Simulation summary

Calculations on trigonal GaAlTeS (P3m1) with r2SCAN+D3(BJ) yield a cell volume per atom of 25.9 Å³ per atom.
Calculations on hexagonal Sc<sub>2</sub>AlN (P6<sub>3</sub>/mmc) with r²SCAN yield a cell volume per atom of 16.1 Å³ per atom.
Calculations on orthorhombic MoNi<sub>3</sub>As<sub>3</sub> (Pbcm) with r2SCAN+rVV10 yield a cell volume per atom of 14.3 Å³ per atom.
With r²SCAN, we obtain for Zr5Cr (Cmmm) a cell volume per atom of 21.9 Å³ per atom.
With r2SCAN+rVV10, we obtain for monoclinic copper(II) diselenite (CuSe<sub>2</sub>O<sub>5</sub>) (C2/c) a cell volume per atom of 13.5 Å³ per atom. As measured, it has a volume of 13.97 Å³/atom (292 K, diffraction).
Calculations on monoclinic C<sub>7</sub>H<sub>8</sub>S (P2<sub>1</sub>) with rVV10 yield a cell volume per atom of 10.1 Å³ per atom.
With r²SCAN, we obtain for ScTiAs (P4/nmm) a cell volume per atom of 17.8 Å³ per atom.
With r²SCAN, we obtain for orthorhombic Sc<sub>4</sub>ZrN<sub>5</sub> (Immm) a cell volume per atom of 11.5 Å³ per atom.